{"compound": "fcc Ru", "lab value": "Ru (P63/mmc): longitudinal speed of sound = 6530 m/s, or 6.53 km/s, transverse speed of sound = 3668 m/s (polycrystal, 293 K); Ru (hcp, P63/mmc): Poisson's ratio = 0.251; Ru (hexagonal, P63/mmc): Debye temperature = 600 K (approximate)", "method": "DFT (PBEsol)", "Poisson's ratio (Hill)": 0.251, "longitudinal wave velocity of the polycrystalline aggregate [km s⁻¹]": 7.015, "transverse sound velocity v_t of the polycrystalline aggregate [km s⁻¹]": 4.044, "Debye characteristic temperature from elastic data [K]": 563.1}
{"compound": "cubic Ca2Si", "method": "DFT (PBEsol)", "Poisson's ratio (Hill)": 0.232, "longitudinal wave velocity of the polycrystalline aggregate [km s⁻¹]": 6.020, "transverse sound velocity v_t of the polycrystalline aggregate [km s⁻¹]": 3.555, "Debye characteristic temperature from elastic data [K]": 378.2}
{"compound": "L12 AuAg3", "method": "DFT (PBEsol)", "Poisson's ratio (Hill)": 0.376, "longitudinal wave velocity of the polycrystalline aggregate [km s⁻¹]": 3.726, "transverse sound velocity v_t of the polycrystalline aggregate [km s⁻¹]": 1.664, "Debye characteristic temperature from elastic data [K]": 218.7}
{"compound": "TaMo3C4", "space_group": "Pm-3m", "method": "DFT (PBEsol)", "Poisson's ratio (Hill)": 0.276, "longitudinal wave velocity of the polycrystalline aggregate [km s⁻¹]": 7.657, "transverse sound velocity v_t of the polycrystalline aggregate [km s⁻¹]": 4.261, "Debye characteristic temperature from elastic data [K]": 646.7}
{"compound": "NaCl-type SnP", "method": "DFT (PBE)", "Poisson's ratio (Hill)": 0.253, "longitudinal wave velocity of the polycrystalline aggregate [km s⁻¹]": 4.821, "transverse sound velocity v_t of the polycrystalline aggregate [km s⁻¹]": 2.773, "Debye characteristic temperature from elastic data [K]": 325.4}
{"compound": "α-Sn", "lab value": "Debye temperature = 210 K (gray); Sn (I41/amd): Poisson's ratio = 0.36, transverse speed of sound = 1.67 km/s (polycrystal, 295 K); Sn (body-centred tetragonal, I41/amd): Knoop hardness = 7 kgf/mm², or 0.069 GPa; Sn (phase not stated): longitudinal speed of sound = 3.32 km/s (bulk (plate) velocity)", "method": "DFT (PBEsol)", "Poisson's ratio (Hill)": 0.279, "H_V (empirical estimate) [GPa]": 3.279, "longitudinal wave velocity of the polycrystalline aggregate [km s⁻¹]": 3.542, "transverse sound velocity v_t of the polycrystalline aggregate [km s⁻¹]": 1.962, "Debye characteristic temperature from elastic data [K]": 199.0}
{"compound": "cubic antiperovskite K3BrO", "method": "DFT (PBEsol)", "Poisson's ratio (Hill)": 0.235, "longitudinal wave velocity of the polycrystalline aggregate [km s⁻¹]": 3.985, "transverse sound velocity v_t of the polycrystalline aggregate [km s⁻¹]": 2.344, "Debye characteristic temperature from elastic data [K]": 255.6}
{"compound": "α-CsCl", "space_group": "Pm-3m", "lab value": "Poisson's ratio = 0.27 (cubic, 293 K, polycrystal average from single-crystal data), longitudinal speed of sound = 2.839 km/s (CsCl structure, polycrystal, derived from elastic constants and density, VRH average), transverse speed of sound = 1.594 km/s (CsCl type, 286 K, Hill average from single-crystal constants, ultrasonic pulse), Debye temperature = 175 K", "method": "AM05", "Poisson's ratio (Hill)": 0.265, "longitudinal wave velocity of the polycrystalline aggregate [km s⁻¹]": 2.741, "transverse sound velocity v_t of the polycrystalline aggregate [km s⁻¹]": 1.550, "Debye characteristic temperature from elastic data [K]": 156.5}
{"compound": "CaCl2", "space_group": "Fm-3m", "method": "DFT-LDA", "Poisson's ratio (Hill)": 0.346, "longitudinal wave velocity of the polycrystalline aggregate [km s⁻¹]": 5.250, "transverse sound velocity v_t of the polycrystalline aggregate [km s⁻¹]": 2.550, "Debye characteristic temperature from elastic data [K]": 299.7}
{"compound": "geversite (PtSb2)", "lab value": "Debye temperature = 330 K (pyrite, single crystal, 0 K, calorimetric, approximate)", "method": "DFT (PBEsol)", "Poisson's ratio (Hill)": 0.283, "longitudinal wave velocity of the polycrystalline aggregate [km s⁻¹]": 4.341, "transverse sound velocity v_t of the polycrystalline aggregate [km s⁻¹]": 2.389, "Debye characteristic temperature from elastic data [K]": 281.0}
{"compound": "KF", "space_group": "Fm-3m", "system": "at 10 GPa", "lab value": "KF (NaCl structure, Fm-3m) at ambient pressure: Poisson's ratio = 0.275 (polycrystal, 298 K, Voigt-Reuss-Hill average of single-crystal constants, from single-crystal elastic constants)", "method": "DFT (PBEsol)", "Poisson's ratio (Hill)": 0.368}
{"compound": "cubic Rb2S", "system": "at 8 GPa", "method": "DFT (PBEsol)", "Poisson's ratio (Hill)": 0.449, "longitudinal wave velocity of the polycrystalline aggregate [km s⁻¹]": 3.791, "transverse sound velocity v_t of the polycrystalline aggregate [km s⁻¹]": 1.154, "Debye characteristic temperature from elastic data [K]": 127.3}
{"compound": "B1 LiF", "system": "at 15 GPa", "lab value": "LiF (Fm-3m) at ambient pressure: Poisson's ratio = 0.225, Debye temperature = 732 K (calorimetric, low-temperature limit); LiF (rock salt, Fm-3m) at ambient pressure: longitudinal speed of sound = 7.144 km/s (295 K, adiabatic, Hill average from single-crystal constants, ultrasonic pulse), transverse speed of sound = 4.285 km/s (297 K, adiabatic, Hill average from single-crystal constants, resonance)", "method": "DFT (PBEsol)", "Poisson's ratio (Hill)": 0.245, "longitudinal wave velocity of the polycrystalline aggregate [km s⁻¹]": 8.848, "transverse sound velocity v_t of the polycrystalline aggregate [km s⁻¹]": 5.143, "Debye characteristic temperature from elastic data [K]": 891.5}
{"compound": "rock salt MgS", "space_group": "Fm-3m", "method": "DFT (PBEsol)", "Poisson's ratio (Hill)": 0.217, "longitudinal wave velocity of the polycrystalline aggregate [km s⁻¹]": 7.528, "transverse sound velocity v_t of the polycrystalline aggregate [km s⁻¹]": 4.525, "Debye characteristic temperature from elastic data [K]": 575.6}
{"compound": "rock salt NaCl", "lab value": "Poisson's ratio = 0.252 (rock salt, 295 K, Hill average of measured single-crystal constants, ultrasonic pulse), longitudinal speed of sound = 4.6 km/s (halite), transverse speed of sound = 2.58 km/s (halite), Debye temperature = 320 K (calorimetric, limit T to 0 K)", "method": "DFT (PBEsol)", "Poisson's ratio (Hill)": 0.254, "longitudinal wave velocity of the polycrystalline aggregate [km s⁻¹]": 4.627, "transverse sound velocity v_t of the polycrystalline aggregate [km s⁻¹]": 2.656, "Debye characteristic temperature from elastic data [K]": 314.0}
{"compound": "L12 Pd3Pb", "method": "DFT (PBEsol)", "Poisson's ratio (Hill)": 0.344, "longitudinal wave velocity of the polycrystalline aggregate [km s⁻¹]": 4.215, "transverse sound velocity v_t of the polycrystalline aggregate [km s⁻¹]": 2.054, "Debye characteristic temperature from elastic data [K]": 270.1}